| compound | symmetry | case | theory | remark | result | expt. |
|---|---|---|---|---|---|---|
| α-zirconium(IV) sulfate | - | - | r2SCAN meta-GGA | - | principal EFG component Vzz at the Zr site -4.16 ×10²¹ V/m²; asymmetry parameter η of the Zr EFG tensor 0.79; absolute value of the nuclear quadrupole coupling constant of zirconium 17.7 MHz; highest-frequency Zr NQR line 4.85 MHz | - |
| orthorhombic BiCuSCl2 | No. 63 | - | r2SCAN meta-GGA | - | mean atomic volume 22 Å3/atom | volume = 21.81 Å³/atom (diffraction) |
| monoclinic zirconium dioxide | No. 14 | La–Hf defect pair (LaZr–HfZr) | HSE06 hybrid DFT | the host may rearrange around La_Zr(+2) | E_bind for Hf(Zr)[0] + La(Zr)[2+] ⇌ (Hf(Zr)–La(Zr))[2+] (energy released on pairing) 0.02 eV | - |
| La2Pt4AuGa3 | P-4m2 | - | r2SCAN meta-GGA | - | real part of the relative permittivity at 633 nm -3.1; imaginary part of the relative permittivity at 633 nm 14 | - |
| kermesite (antimony oxysulfide) | - | - | HSE06+SOC | - | Seebeck coefficient S of the undoped material in its most conductive direction at 900 K -908 μV K⁻¹; intrinsic Seebeck coefficient along the second most conductive axis at 900 K 309 μV K⁻¹; S (undoped, third-best conducting axis, 900 K) 1014 μV K⁻¹ | - |
| rhombohedral lithium metatitanate | No. 167 | - | HSE06 hybrid DFT | - | formation energy from the elements -2.6 eV atom⁻¹ | Li2TiO3 (C2/c): formation enthalpy = -1671 kJ/mol, or -2.886 eV/atom (298.15 K, National Bureau of Standards selected value) |
| Li7Sn2 | Cmmm | electrons | HSE06+SOC | - | 900 K Seebeck coefficient when doped to 1e+18 carriers per cubic centimeter -12 μV K⁻¹; 900 K Seebeck coefficient when doped to 1e+19 carriers per cubic centimeter -12 μV K⁻¹; 900 K Seebeck coefficient when doped to 1e+20 carriers per cubic centimeter -12 μV K⁻¹; 900 K Seebeck coefficient when doped to 1e+21 carriers per cubic centimeter -7 μV K⁻¹ | - |
| Fe5Co | P4/mmm | (101) surface | r2SCAN meta-GGA | - | work function 4.0 eV | - |
| LiCa2C3H | P4/mbm | electrons | HSE06+SOC | - | 900 K Seebeck coefficient when doped to 1e+18 carriers per cubic centimeter -701 μV K⁻¹; 900 K Seebeck coefficient when doped to 1e+19 carriers per cubic centimeter -503 μV K⁻¹; 900 K Seebeck coefficient when doped to 1e+20 carriers per cubic centimeter -307 μV K⁻¹; 900 K Seebeck coefficient when doped to 1e+21 carriers per cubic centimeter -131 μV K⁻¹ | - |
| orthorhombic Ca3WN3 | No. 63 | - | r2SCAN meta-GGA | - | incompressibility 87 GPa | - |
| monoclinic CaBi2O4 | No. 15 | (110) surface, Bi-terminated, with CaO3 beneath | r2SCAN meta-GGA | - | surface energy γ 0.3 J/m² | - |
| orthorhombic La7Ir2Sn2 | No. 44 | - | r2SCAN meta-GGA | - | formation energy from the elements -0.7 eV atom⁻¹ | - |